DFT results

tetragonal YCoGe in P4/nmm, No. 129, double counting: fixed, bands: pbesol, kelvin: 600; PBEsol+DMFT at 600 K with a fixed double counting, paramagnetic; paramagnet's gap by DMFT 0.0 eV; mass enhancement by DMFT 1.80; electronic heat capacity coefficient γ by DMFT, per formula unit 15.9 mJ/(mol K²); paramagnet's largest lasting local moment along one axis by DMFT 0.51 μB; largest instantaneous local moment along one axis by DMFT 1.49 μB [experimental value: YCoGe (Pnma): band gap = 0 eV (a metal, no gap), Sommerfeld coefficient = 6.6 mJ/(mol K²) (below 10 K, from the specific heat, on a single crystal)]
cubic SrRuO3, double counting: following, bands: pbesol, kelvin: 600; PBEsol+DMFT at 600 K, paramagnetic; paramagnet's gap by DMFT 0.0 eV; mass enhancement by DMFT 2.30; electronic heat capacity coefficient γ by DMFT, per formula unit 39.0 mJ/(mol K²); paramagnet's largest lasting local moment along one axis by DMFT 1.07 μB; largest instantaneous local moment along one axis by DMFT 1.79 μB [experimental value: SrRuO3 (Pnma): band gap = 0 eV (a metal, no gap), Sommerfeld coefficient = 30 mJ/(mol K²) (from 1 to 7 K, by relaxation calorimetry, on a polycrystal)]
cubic VC; PBEsol+DMFT at 600 K with a fixed double counting, paramagnetic; paramagnet's gap by DMFT 0.0 eV; mass enhancement by DMFT 1.20; electronic heat capacity coefficient γ by DMFT, per formula unit 3.1 mJ/(mol K²); largest instantaneous local moment along one axis by DMFT 1.73 μB; paramagnet's largest lasting local moment along one axis by DMFT 0.10 μB [experimental value: band gap = 0 eV (NaCl type, a metal, no gap), Sommerfeld coefficient = 3.14 mJ/(mol K²) (nearly stoichiometric, composition closest to 1:1)]
tetragonal Co2B in I4/mcm, No. 140, double counting: fixed, kelvin: 600; PBEsol+DMFT at 600 K with a fixed double counting, paramagnetic; paramagnet's gap by DMFT 0.0 eV; mass enhancement by DMFT 1.80; electronic heat capacity coefficient γ by DMFT, per formula unit 33.6 mJ/(mol K²); paramagnet's largest lasting local moment along one axis by DMFT 0.50 μB; largest instantaneous local moment along one axis by DMFT 1.49 μB [experimental value: Co2B (I4/mcm): band gap = 0 eV (a metal, no gap), Sommerfeld coefficient = 13.401 mJ/(mol K²)]
Cr2GeC in P63/mmc, double counting: fixed, bands: pbesol, kelvin: 600; PBEsol+DMFT at 600 K with a fixed double counting, paramagnetic; paramagnet's gap by DMFT 0.0 eV; mass enhancement by DMFT 1.39; electronic heat capacity coefficient γ by DMFT, per formula unit 11.1 mJ/(mol K²); paramagnet's largest lasting local moment along one axis by DMFT 0.43 μB; largest instantaneous local moment along one axis by DMFT 1.97 μB [experimental value: Cr2GeC (Cr2AlC type, P63/mmc): band gap = 0 eV (a metal, no gap), Sommerfeld coefficient = 26.12 mJ/(mol K²) (specific heat)]
hexagonal Cr2GaC in P6_3/mmc, No. 194, double counting: fixed, bands: pbesol, kelvin: 600; PBEsol+DMFT at 600 K with a fixed double counting, paramagnetic; paramagnet's gap by DMFT 0.0 eV; mass enhancement by DMFT 1.60; electronic heat capacity coefficient γ by DMFT, per formula unit 15.3 mJ/(mol K²); paramagnet's largest lasting local moment along one axis by DMFT 0.70 μB; largest instantaneous local moment along one axis by DMFT 2.08 μB [experimental value: Cr2GaC (Cr2AlC type, P63/mmc): band gap = 0 eV (a metal, no gap), Sommerfeld coefficient = 20.248 mJ/(mol K²) (specific heat)]
Co3B in Cmcm, double counting: fixed, kelvin: 600; PBEsol+DMFT at 600 K with a fixed double counting, paramagnetic; paramagnet's gap by DMFT 0.0 eV; mass enhancement by DMFT 2.00; electronic heat capacity coefficient γ by DMFT, per formula unit 47.1 mJ/(mol K²); paramagnet's largest lasting local moment along one axis by DMFT 0.60 μB; largest instantaneous local moment along one axis by DMFT 1.55 μB [experimental value: Co3B (Pnma): band gap = 0 eV (a metal, no gap), Sommerfeld coefficient = 21.148 mJ/(mol K²)]
hexagonal Ti2AlN in P6_3/mmc, No. 194; PBEsol+DMFT at 600 K with a fixed double counting, paramagnetic; paramagnet's gap by DMFT 0.0 eV; mass enhancement by DMFT 1.20; electronic heat capacity coefficient γ by DMFT, per formula unit 5.2 mJ/(mol K²); largest instantaneous local moment along one axis by DMFT 1.55 μB; paramagnet's largest lasting local moment along one axis by DMFT 0.10 μB [experimental value: band gap = 0 eV (MAX phase, a metal, no gap), Sommerfeld coefficient = 5.92 mJ/(mol K²) (MAX phase, low-temperature heat capacity)]
C54-TiSi2, double counting: fixed, bands: pbesol, kelvin: 600; PBEsol+DMFT at 600 K with a fixed double counting, paramagnetic; paramagnet's gap by DMFT 0.0 eV; mass enhancement by DMFT 1.11; electronic heat capacity coefficient γ by DMFT, per formula unit 2.9 mJ/(mol K²); paramagnet's largest lasting local moment along one axis by DMFT 0.07 μB; largest instantaneous local moment along one axis by DMFT 1.64 μB [experimental value: TiSi2 (face-centred orthorhombic, Fddd): band gap = 0 eV (a metal, no gap), Sommerfeld coefficient = 3.36 mJ/(mol K²) (single crystal, low-temperature heat capacity)]
B20 CoSi in P2_13, No. 198, double counting: fixed, bands: pbesol, kelvin: 600; PBEsol+DMFT at 600 K with a fixed double counting, paramagnetic; paramagnet's gap by DMFT 0.0 eV; mass enhancement by DMFT 1.32; electronic heat capacity coefficient γ by DMFT, per formula unit 1.0 mJ/(mol K²); paramagnet's largest lasting local moment along one axis by DMFT 0.06 μB; largest instantaneous local moment along one axis by DMFT 1.32 μB [experimental value: CoSi (P213): Sommerfeld coefficient = 1 mJ/(mol K²) (at a low temperature, from the heat capacity, on a single crystal)]